Simulation summary

We ran DFT-LDA on ilmenite-type magnesium metagermanate and found that its mean atomic volume is 9.5 A^3/atom. When it is measured, the volume is 9.67 Å³/atom (diffraction).
We ran GGA-PBE on Rb3AuBi4 in P-4m2 and found that its mean atomic volume is 41.3 A^3/atom.
When Li2AlB in #216 is calculated with r²SCAN, the mean atomic volume is 10.7 A^3/atom.
When CsTa(PO4)2 in #147 is calculated with r²SCAN, the mean atomic volume is 16.8 A^3/atom.
When La9Sn3C2 in #164 is calculated with GGA-PBEsol, the mean atomic volume is 27.8 A^3/atom.
We ran r²SCAN on MoGeSi in #129 and found that its mean atomic volume is 14.2 A^3/atom.
We ran r²SCAN on Y4SiS3 in #139 and found that its mean atomic volume is 22.2 A^3/atom.
When L21 ScPd2In is calculated with GGA-PBEsol, the mean atomic volume is 17.1 A^3/atom.
We ran HSE on Mg2Zn3SeS4 in #119 and found that its mean atomic volume is 21.7 A^3/atom.
We ran vdW-DF-cx on P-gold monobromide and found that its mean atomic volume is 27.1 A^3/atom. When it is measured, the volume is 28.02 Å³/atom (diffraction).
We ran r2SCAN+rVV10 on LaV2Ru2Cu in Cmcm and found that its mean atomic volume is 16.6 A^3/atom.
We ran GGA-PBEsol on cristobalite-type BPO4 in I-4 (+1.5% biaxial strain in the (110) plane) and found that its mean atomic volume is 10.9 A^3/atom. Experiment gives unstrained BPO4 (I-4) a volume of 10.38 Å³/atom (diffraction).
When ThOsI in #164 is calculated with GGA-PBEsol, the mean atomic volume is 30.9 A^3/atom.
When Pb6S5Se in #10 is calculated with MACE-MPA-0 (machine-learned potential), the mean atomic volume is 27.8 A^3/atom.
When CsCl-type PdIn is calculated with GGA-PBEsol, the mean atomic volume is 17.1 A^3/atom.
We ran GGA-PBEsol on CsK3H4 in Pm-3m and found that its mean atomic volume is 24.9 A^3/atom.
When LuAlSe3 in #36 is calculated with r2SCAN+rVV10, the mean atomic volume is 26.4 A^3/atom.
When Cs2SiCl6 in #225 is calculated with r2SCAN+rVV10, the mean atomic volume is 28.5 A^3/atom.
We ran r²SCAN on NbNiOs2 in Cmcm and found that its mean atomic volume is 14.0 A^3/atom.
When calcium perchlorate (Ca(ClO4)2) in #70 is calculated with r2SCAN+rVV10, the mean atomic volume is 11.6 A^3/atom. Measurements on Ca(ClO4)2 (Pbca) find a volume of 13.46 Å³/atom (295 K, diffraction).
We ran r²SCAN on BeCoO3 in #160 and found that its mean atomic volume is 8.8 A^3/atom.
We ran r2SCAN+rVV10 on KMg2InP in #129 and found that its mean atomic volume is 23.7 A^3/atom.
We ran PET-OMat-S (machine-learned potential) on δ′-niobium mononitride in #194 (-0.5% biaxial strain in the (0001) plane) and found that its mean atomic volume is 10.9 A^3/atom. Experiment gives unstrained NbN (P63/mmc) a volume of 10.55 Å³/atom (diffraction).
When vacancy-ordered double perovskite cesium hexachloroplumbate(IV) is calculated with GGA-PBEsol, the mean atomic volume is 31.3 A^3/atom. In the lab, Cs2PbCl6 (Fm-3m) shows a volume of 31.57 Å³/atom (diffraction).
We ran r2SCAN+U on CdHfF6 in R-3 and found that its mean atomic volume is 17.2 A^3/atom.
We ran HSE on KAuPb in #194 and found that its mean atomic volume is 31.6 A^3/atom.
We ran r²SCAN on NaAlSeS in #9 and found that its mean atomic volume is 24.3 A^3/atom.
We ran GGA-PBEsol on CsCl-type rhodium aluminide and found that its mean atomic volume is 13.1 A^3/atom.
We ran GGA-PBEsol on ThSnSe in #129 and found that its mean atomic volume is 25.6 A^3/atom.
When CdSnSeBr2 in Pnma is calculated with r2SCAN+rVV10, the mean atomic volume is 28.6 A^3/atom.
When RbK2Au3Bi2 in #166 is calculated with r2SCAN+rVV10, the mean atomic volume is 30.8 A^3/atom.
We ran HSE on Sr3SiO in R-3c and found that its mean atomic volume is 25.5 A^3/atom. Experiment gives Sr3SiO (Pnma) a volume of 25.54 Å³/atom (diffraction).